formula & space group & method & mean atomic volume [Å^3/atom] & measured \\
\hline
Hg₃Se₂Cl₂ & No. 199 & r2SCAN meta-GGA & 27.7 & volume 26.56 Å³/atom (diffraction) \\